HSE run on Gd1 K1 Te3 Zn1 [Cmcm] finished: calculated minimum vertical gap between the valence and conduction bands = 2.14 eV, calculated E_gap with SO coupling = 1.84 eV
r²SCAN run on La1 N3 Np1 [Pnma] finished: calculated minimum vertical gap between the valence and conduction bands = 1.27 eV, calculated E_gap with SO coupling = 0.56 eV
HSE run on Cs1 Cu1 P1 Se3 [P2_1/c] finished: calculated minimum vertical gap between the valence and conduction bands = 2.48 eV, calculated E_gap with SO coupling = 2.32 eV; vs measured: band gap = 2.44 eV (powder, 295 K, diffuse reflectance)
HSE run on C3H4N6O2 [P2_1/c] finished: calculated minimum vertical gap between the valence and conduction bands = 4.59 eV, calculated E_gap with SO coupling = 4.59 eV